| Compound | Space group | Case | Theory | Remark | Top optical phonon [cm-1] | experiment |
|---|---|---|---|---|---|---|
| ScAlSe3 | Pnma, #62 | - | r²SCAN+rVV10 | without LO-TO splitting | 412 | - |
| Sr4Zn | I4/m, #87 | - | HSE06 hybrid DFT | without LO-TO splitting | 108 | - |
| LiSnNO | Pmmn, #59 | - | PET-OMAD-S (machine-learned potential) | without LO-TO splitting | 685 | - |
| NaLiTe | P4/nmm, #129 | - | DFT (PBEsol) | without LO-TO splitting | 362 | - |
| MgCu2HfTe4 | I-42m | -3% biaxial strain in the (001) plane | r2SCAN meta-GGA | without LO-TO splitting | 262 | - |
| Ba2YBiO6 | C2/m | - | r2SCAN meta-GGA | without LO-TO splitting | 691 | - |
| Hg3WN4 | I-42m, #121 | - | PET-MAD-S 1.6 (machine-learned potential) | without LO-TO splitting | 848 | - |
| ThNCl | P4/nmm | - | r2SCAN meta-GGA | without LO-TO splitting | 572 | - |
| Mn5Al3 | Im-3m, #229 | - | MACE-MPA-0 (machine-learned potential) | without LO-TO splitting | 326 | - |
| K2ScSbTe3S | Pm, #6 | under uniaxial strain of +2.4% in the [001] direction | r2SCAN meta-GGA | without LO-TO splitting | 248 | - |
| Ga7NAs6 | I-4m2 | - | PET-OMAD-S (machine-learned potential) | without LO-TO splitting | 424 | - |
| Sr3ErRhO6 | R-3c, #167 | - | r2SCAN meta-GGA | without LO-TO splitting | 587 | - |
| Mg2Si | Fm-3m | +2.4% uniaxial strain along [001], other dimensions held | DFT (PBEsol) | without LO-TO splitting | 270 | unstrained Mg2Si (Fm-3m): highest zone-centre phonon 266.9 cm⁻¹ (300 K, infrared-active TO mode) |
| Sn2C | Fm-3m | - | DFT (PBEsol) | without LO-TO splitting | 122 | - |
| BaPO3 | R3m | - | DFT (PBEsol) | without LO-TO splitting | 1229 | - |
| Cs2BaCd2O4 | C2/m, #12 | - | HSE06 hybrid DFT | without LO-TO splitting | 471 | - |
| MoPt | Pmma | +1% uniaxial strain along [001] | DFT (PBEsol) | without LO-TO splitting | 221 | - |
| Ga6P2NSb3 | P3m1, #156 | - | SevenNet-0 (machine-learned potential) | without LO-TO splitting | 469 | - |
| full-Heusler Fe2NbAl | Fm-3m | - | r2SCAN meta-GGA | without LO-TO splitting | 348 | - |
| ZrNbRe2 | P4/mmm | +3.38% shear strain between [100] and [001] | r2SCAN meta-GGA | without LO-TO splitting | 283 | - |
| CdZn2SSe2 | Cm | - | r2SCAN meta-GGA | without LO-TO splitting | 299 | - |
| Ba2ZnS2F2 | P-4m2 | - | r2SCAN meta-GGA | without LO-TO splitting | 321 | - |
| W2Mo2Si7Ge | I4mm, #107 | - | DFT (PBEsol) | without LO-TO splitting | 432 | - |
| elpasolite caesium silver bismuth bromide | - | - | LAK | without LO-TO splitting | 176 | highest zone-centre phonon 177 cm⁻¹ (by Raman spectroscopy, on a single crystal) |